formula; space group; method; remark; result; measured
Zr2Zn3; Fdd2; r2SCAN; -; "formation energy relative to the convex hull 63 meV atom⁻¹; crystal binding energy relative to isolated atoms 3.45 eV per atom; D(EF) 0.63 per eV per atom; unenhanced Sommerfeld coefficient γ 7.45 mJ/(mol K²); density ρ 7.11 g/cm^3"; -
tetragonal GaAg₂BaTe₄; I4̄2m; r2SCAN+rVV10; -; "formation energy relative to the convex hull 45 meV atom⁻¹; crystal binding energy relative to isolated atoms 3.37 eV per atom; D(EF) 0.42 per eV per atom; unenhanced Sommerfeld coefficient γ 7.92 mJ/(mol K²); density ρ 6.24 g/cm^3; DFT+SOC formation energy -0.664 eV per atom"; -
orthorhombic IrRh₂Mo; Ama2; r2SCAN; -; "formation energy relative to the convex hull 0.0 meV atom⁻¹; crystal binding energy relative to isolated atoms 6.21 eV per atom; D(EF) 0.72 per eV per atom; unenhanced Sommerfeld coefficient γ 6.84 mJ/(mol K²); density ρ 14.52 g/cm^3; DFT+SOC formation energy -0.305 eV per atom"; -
tetragonal Cu₂TiHfSi₄; P4mm; r2SCAN; -; "formation energy relative to the convex hull 14 meV atom⁻¹; crystal binding energy relative to isolated atoms 5.14 eV per atom; D(EF) 0.41 per eV per atom; unenhanced Sommerfeld coefficient γ 7.68 mJ/(mol K²); density ρ 6.75 g/cm^3; DFT+SOC formation energy -0.450 eV per atom"; -
monoclinic InIrY₄Ge₄; C2/m; r2SCAN; -; "formation energy relative to the convex hull 0.0 meV atom⁻¹; crystal binding energy relative to isolated atoms 5.08 eV per atom; D(EF) 0.27 per eV per atom; unenhanced Sommerfeld coefficient γ 6.4 mJ/(mol K²); density ρ 7.37 g/cm^3; DFT+SOC formation energy -0.924 eV per atom"; -
tetragonal Ga₅MgSc₄; P4/mmm; r2SCAN; -; "formation energy relative to the convex hull 96 meV atom⁻¹; crystal binding energy relative to isolated atoms 3.72 eV per atom; D(EF) 0.51 per eV per atom; unenhanced Sommerfeld coefficient γ 11.9 mJ/(mol K²); density ρ 4.93 g/cm^3"; -
orthorhombic BiCoSb; Pmn2₁; r2SCAN; -; "formation energy relative to the convex hull 136 meV atom⁻¹; crystal binding energy relative to isolated atoms 3.11 eV per atom; D(EF) 0.33 per eV per atom; unenhanced Sommerfeld coefficient γ 2.34 mJ/(mol K²); density ρ 10.04 g/cm^3; DFT+SOC formation energy 0.100 eV per atom"; -
monoclinic GaZnIrCa; C2/m; r2SCAN; -; "formation energy relative to the convex hull 37 meV atom⁻¹; crystal binding energy relative to isolated atoms 3.92 eV per atom; D(EF) 0.37 per eV per atom; unenhanced Sommerfeld coefficient γ 3.48 mJ/(mol K²); density ρ 8.07 g/cm^3; DFT+SOC formation energy -0.529 eV per atom"; -
tetragonal Re₃Ho₂Si₅; P4/mnc; r2SCAN; 4f levels left out; "formation energy relative to the convex hull 0.0 meV atom⁻¹; D(EF) 0.36 per eV per atom; unenhanced Sommerfeld coefficient γ 8.6 mJ/(mol K²); density ρ 10.43 g/cm^3; DFT+SOC formation energy -0.622 eV per atom"; -
YAu4Sb; F-43m; r2SCAN; -; "formation energy relative to the convex hull 121 meV atom⁻¹; crystal binding energy relative to isolated atoms 3.80 eV per atom; D(EF) 0.14 per eV per atom; unenhanced Sommerfeld coefficient γ 1.98 mJ/(mol K²); density ρ 13.3 g/cm^3; DFT+SOC formation energy -0.423 eV per atom"; -
orthorhombic Cu₃PdLa₂; Fmmm; r2SCAN; -; "formation energy relative to the convex hull 9 meV atom⁻¹; crystal binding energy relative to isolated atoms 4.32 eV per atom; D(EF) 0.74 per eV per atom; unenhanced Sommerfeld coefficient γ 10.44 mJ/(mol K²); density ρ 7.54 g/cm^3"; -
cubic InAgRhY; F4̄3m; r2SCAN; -; "formation energy relative to the convex hull 111 meV atom⁻¹; crystal binding energy relative to isolated atoms 4.23 eV per atom; D(EF) 0.56 per eV per atom; unenhanced Sommerfeld coefficient γ 5.32 mJ/(mol K²); density ρ 8.81 g/cm^3"; -
tetragonal LaCm₄N₅; I4; r2SCAN; -; "formation energy relative to the convex hull 17 meV atom⁻¹; crystal binding energy relative to isolated atoms 5.85 eV per atom; D(EF) 0.03 per eV per atom; unenhanced Sommerfeld coefficient γ 0.08 ×10⁻⁴ k_B/K per atom; density ρ 11.99 g/cm^3; total magnetization 28 μB per formula unit"; -
Ir3Ge7-type Mo₃Sb₇; -; r2SCAN; -; "formation energy relative to the convex hull 1 meV atom⁻¹; crystal binding energy relative to isolated atoms 3.47 eV per atom; D(EF) 0.90 per eV per atom; unenhanced Sommerfeld coefficient γ 21.2 mJ/(mol K²); density ρ 8.51 g/cm^3; DFT+SOC formation energy 0.003 eV per atom"; Sommerfeld coefficient 31.8 mJ/(mol K²) (in the slightly tetragonal phase below 53 K, from 2.8 to 7.7 K, by heat capacity, on a single crystal)
monoclinic Rh₂Fe₃; C2/m; r2SCAN; -; "formation energy relative to the convex hull 78 meV atom⁻¹; crystal binding energy relative to isolated atoms 5.11 eV per atom; D(EF) 0.54 per eV per atom; unenhanced Sommerfeld coefficient γ 6.35 mJ/(mol K²); density ρ 9.51 g/cm^3"; -
rhombohedral SnZnIrSr; R3m; r2SCAN; -; "formation energy relative to the convex hull 78 meV atom⁻¹; crystal binding energy relative to isolated atoms 3.87 eV per atom; D(EF) 0.25 per eV per atom; unenhanced Sommerfeld coefficient γ 2.36 mJ/(mol K²); density ρ 7.98 g/cm^3; DFT+SOC formation energy -0.449 eV per atom"; -